Calculated properties

NbO<sub>2</sub> (niobium(IV) oxide) [I4<sub>1</sub>/a, #88]
functional: GW (G0W0 from r²SCAN)
calculated least direct gap: 1.23 eV
quasiparticle weight at valence top: 0.69
quasiparticle weight at conduction bottom: 0.72
calculated band gap with spin-orbit coupling: 0.99 eV
calculated least direct gap with spin-orbit coupling: 1.23 eV
experimental value: NbO2 (distorted rutile, body-centred tetragonal, I41/a): band gap = 0.88 eV (film, resistance versus temperature)

C8H7BaNO5 [P-1]
functional: HSE06
calculated least direct gap: 3.81 eV
calculated band gap with spin-orbit coupling: 3.76 eV

Cs2HgSe2 [Pbam], on the r2SCAN+rVV10 structure
functional: QSGW
calculated least direct gap: 4.44 eV
experimental value: optical gap = 2.9 eV (powder, diffuse reflectance onset)

CsCmTe<sub>2</sub> [P6<sub>3</sub>/mmc, #194]
functional: HSE06
calculated least direct gap: 2.01 eV
calculated band gap with spin-orbit coupling: 1.75 eV

monoclinic potassium hexabromostannate(IV)
functional: HSE06
calculated least direct gap: 2.82 eV
calculated band gap with spin-orbit coupling: 2.74 eV
calculated least direct gap with spin-orbit coupling: 2.74 eV

BaNb2O6 [Pmma]
functional: HSE06
calculated least direct gap: 3.89 eV
experimental value: BaNb2O6 (C2221): band gap = 3.84 eV (powder, diffuse reflectance)

CH4LaNaO7P2 [P21/c]
functional: r²SCAN+rVV10
calculated least direct gap: 5.54 eV

PbAlRuO<sub>6</sub> [P-31c, #163]
functional: HSE06
calculated least direct gap: 1.91 eV